VMoAs2 (No. 164) (in the unit cell of VMoP2) was studied in r2SCAN, where its basal-plane resistivity due to electron-phonon scattering at room temperature equals 25.63 μΩ cm, its ρph(300 K) along c equals 15.59 μΩ cm, its EPC constant λ equals 0.266 and its electron MFP at room temperature equals 6.841 nm.
In experiments on C12H9BrN2 (P-1), the volume is 11.11 Å³/atom (293 K, diffraction). Within r²SCAN+rVV10, C12H9BrN2 (No. 2) is found to have a volume per atom of 10.5 Å³ per atom.
YSF(0001)/Bi2Se3(0001) was studied in r²SCAN+rVV10, where its work of interfacial separation equals 0.35 J m-2, its d_min (film–substrate) equals 3.09 Å and its dipole potential step across the interface equals 0.63 eV.
Within r2SCAN, Ti7Mn8Ga (P4mm) is found to have a crystal density of 6.24 g/cm3, a cohesive energy of 4.01 eV/atom and a total density of states (TDOS) at EF of 0.69 per eV per atom.
Zn(H2PO2)2 (Pmma) was studied in r²SCAN+rVV10, where its shortest H–P distance equals 1.41 Å, its shortest P–O distance equals 1.51 Å and its shortest Zn–O distance equals 2.00 Å.
Within r²SCAN+rVV10, C19H20O4 (No. 1) is found to have a heat of formation of -0.22 eV/atom.
Within HSE06 + spin-orbit coupling, the junction between GaAs1−xPx (x = 0.25) and In0.3125Ga0.6875As0.0625P0.9375 on a (001) AlAs0.75P0.25 substrate is found to have a CBO (In0.3125Ga0.6875As0.0625P0.9375 − GaAs0.75P0.25) of 0.088 eV, a VBO (GaAs0.75P0.25 − In0.3125Ga0.6875As0.0625P0.9375) of 0.311 eV, a calculated Eg(GaAs0.75P0.25) of 1.590 eV and a calculated Eg(In0.3125Ga0.6875As0.0625P0.9375) of 1.990 eV.
Within r2SCAN, Se on As's site next to Sn on Ga's site in zinc-blende GaAs (F-43m) is found to have a metastable E(2+/1+) - E_VBM of 0.81 eV and a metastable E(1+/0) - E_VBM of 0.83 eV.
Within r²SCAN+rVV10, La4OsBr4 (No. 15) is found to have a heat of formation of -1.47 eV/atom.
BiTi8O7 (No. 65) was studied in r2SCAN, where its net magnetic moment μ equals 0.06 μB per atom.
BaAlSi (P63/mmc) was studied in r2SCAN, where its interband imaginary permittivity ε″ at 0.5 eV equals 0.68, its interband imaginary permittivity ε″ at 0.75 eV equals 2.1, its interband imaginary permittivity ε″ at 1 eV equals 14, its interband imaginary permittivity ε″ at 1.25 eV equals 11, its interband imaginary permittivity ε″ at 1.5 eV equals 5.4 and its interband imaginary permittivity ε″ at 2 eV equals 10.
Ta3S5 (No. 1) was studied in r²SCAN + spin-orbit coupling (remark: The undoped crystal's own electrons and holes change the coefficient by 10 μV/K or more up to 10²⁰ per cm³ at 300 K, up to 10²⁰ at 600 K and up to 10²⁰ at 900 K, and the second set's often at heavier doping and lower temperature too. Those values hang on the overlap, and on giving electrons and holes the same relaxation time. r2SCAN can close a real gap. HSE06 gives these bands no gap), where its intrinsic conductivity normalised by the relaxation time τ at room temperature equals 4.9 ×10¹⁸ per Ω m s, its intrinsic conductivity normalised by the relaxation time τ at 600 K equals 8.1 ×10¹⁸ per Ω m s and its intrinsic conductivity normalised by the relaxation time τ at 900 K equals 12 ×10¹⁸ per Ω m s.
Sc4Cu2AuAl (No. 166) was studied in r2SCAN, where its intraband plasma frequency equals 3.62 eV, its rms band velocity at the Fermi level equals 3.87 ×10⁵ m/s, its ρ0 × λ equals 15.4 ×10⁻¹⁶ Ω m², its minimum unscreened plasma frequency equals 3.14 eV, its largest principal plasma frequency equals 3.84 eV and its ρ0λ along the best axis equals 13.9 ×10⁻¹⁶ Ω m².
An arsenic-for-nitrogen substitution (next to 3 Hf and 3 Sc) in Sc3Hf2N4 (No. 12) (1 in every 12 substituted) was studied in LDA, where its electronic DOS in a window of about ±0.4 eV centered on the Fermi energy equals 0.342 states/eV per atom.
Nb2AuAl (No. 139) was studied in r2SCAN, where its heat of formation equals -0.36 eV/atom.
Within r²SCAN+rVV10 with HSE06 band edges, monolayer HfSe2 on TiN(110) (remark: this method failed a lab check: a barrier's change between two contacts, against spectra) is found to have an n-SBH of 0.147 eV and a p-SBH of 0.989 eV.
Within r2SCAN, Y3Au4Si2 (C2/m) is found to have a partial DOS of Y 4d states at EF per eV and Y atom of 0.46, a partial DOS of Au 5d states at EF per eV and Au atom of 0.044 and a partial DOS of Si 3p states at EF per eV and Si atom of 0.16.
a film of AgInSe2(103) on AgGaSe2(103) was studied in r²SCAN+rVV10 (remark: not checked against measurements), where its VBO (AgInSe2 − AgGaSe2) equals 0.00 eV and its CBO (AgInSe2 − AgGaSe2) equals -0.48 eV.
Within r²SCAN+rVV10, InSnSe3 (No. 162) is found to have an E above hull of 84 meV atom⁻¹, a cohesive energy of 3.32 eV/atom, a crystal density of 5.62 g/cm3 and a ΔEf with SOC of -0.479 eV/atom.
Within Boltzmann equation in r²SCAN, Pt2HfO6 (No. 162) is found to have a relative coherence contribution to the lattice thermal conductivity at room temperature (BTE, r2SCAN) of 0.58 %, a κph anisotropy ratio (max/min, 300 K, r2SCAN-BTE) of 1.52, a lowest principal lattice thermal conductivity at room temperature from the phonon Boltzmann equation with r2SCAN force constants of 23.17 W/m·K, an average relative linewidth ⟨Γ/ω⟩ at room temperature from the r2SCAN phonon Boltzmann equation of 0.56 % and a BTE-calculated mean phonon thermal conductivity κph at room temperature using the r²SCAN functional of 31.22 W/m·K.
Within r2SCAN, Nb3Fe8Sn (P3m1) (remark: metallic, and in good metals electrons carry most of the heat) is found to have a bulk/shear modulus ratio of 1.93, a longitudinal wave speed cL of 5.63 km/s, a vt of 3.12 km/s, an average acoustic velocity of 3.47 km/s, a Debye temperature of 430 K and an amorphous limit of the lattice thermal conductivity of 1.1 W/m·K.
Within r2SCAN, Ba2LaNbO6 (No. 87) is found to have an E above hull of 0.0 meV atom⁻¹, a cohesive energy of 6.44 eV/atom and a crystal density of 6.19 g/cm3.
Within r2SCAN, Yb7Ni4InGe12 (P4/m) is found to have a Fermi-level density of states of 0.87 per eV per atom.
Electrons in the conduction band of Ba2GeS4 (No. 62) was studied in r²SCAN + spin-orbit coupling, where its peak thermoelectric power factor per relaxation time at room temperature equals 6.9 ×10¹⁰ W/(m K² s), its peak thermoelectric power factor per relaxation time at 600 K equals 17 ×10¹⁰ W/(m K² s) and its peak thermoelectric power factor per relaxation time at 900 K equals 25 ×10¹⁰ W/(m K² s).